Calculated properties

With r²SCAN, we obtain for hexagonal MgLaCu intermetallic (P-62m) a volume of 23.9 Å³/atom.

Calculations on CoO2 (Pnnm) with r2SCAN+U yield a volume of 8.3 Å³/atom. When CoO2 (Cm) is measured, the volume is 10.12 Å³/atom (diffraction).

With r2SCAN+U+rVV10, we obtain for Pb5CuBr12 (C2/m) a volume of 33.4 Å³/atom.

With EAM (force field), we obtain for orthorhombic TiW2Al6 intermetallic (C222) (at 12 GPa) a volume of 15.6 Å³/atom.

With r²SCAN, we obtain for rhombohedral V3W3Sn2 intermetallic (R32) a volume of 15.8 Å³/atom.

Calculations on tetragonal Ti7Pd intermetallic (I4/mmm) with r²SCAN yield a volume of 16.9 Å³/atom.

With LDA, we obtain for orthorhombic GaInAsSb (Pmm2) a volume of 28.0 Å³/atom.

Calculations on orthorhombic magnesium platinum oxide MgPt3O6 (Cmmm) with GGA-PBEsol yield a volume of 11.1 Å³/atom.

Calculations on CmHBr2 (P63/mmc) with r2SCAN+rVV10 yield a volume of 23.1 Å³/atom.

Calculations on Fr4Ag3Cl10 (I4/mmm) with r2SCAN+rVV10 yield a volume of 29.2 Å³/atom.

With r2SCAN+rVV10, we obtain for hexagonal rhenium ditelluride (P63/mmc) a volume of 26.4 Å³/atom.

With r²SCAN, we obtain for trigonal AlMgIO6 (P-31c) a volume of 10.6 Å³/atom.

Calculations on Li3PTeSe3 (Cm) with BLYP yield a volume of 26.4 Å³/atom.

Calculations on tetragonal NiPt2 intermetallic (I4/mmm) with r²SCAN yield a volume of 13.9 Å³/atom.

Calculations on orthorhombic V5Rh6Ga intermetallic (Immm) with r²SCAN yield a volume of 13.5 Å³/atom.

With r²SCAN, we obtain for tetragonal Sr2ZnGa4Al3 intermetallic (P-4m2) a volume of 20.9 Å³/atom.